First-principles data

When Tl₂Si₂O₅ (space group P6₃/mmc) is calculated with G₀W₀@r2SCAN, with spin-orbit coupling where it matters, at 300 K, the hole DOS effective mass (G0W0) is 5.72 m0.
We ran r2SCAN+rVV10 on Cu₂O(110) on a La₂Hf₂O₇(110) substrate and found that its work of interfacial separation is 1.33 J/m², its shortest nearest-neighbor distance across the interface is 1.80 angstrom and its interface dipole potential step ΔV is 1.45 eV.
We ran B1WC on Al₂GaN₃ (space group P3̄m1) and found that its calculated VBM–CBM gap is 4.23 eV. Measurements on Al2GaN3 (alloy, P63mc) find a band gap of 4.87 eV (film, optical transmittance and reflectance).
When MnTaTi (space group Imma) is calculated with DFT-r2SCAN, the average Bader volume of Ti is 11.8 Å3, the average Bader volume of Ta is 19.8 Å3 and the average Bader volume of Mn is 16.5 Å3.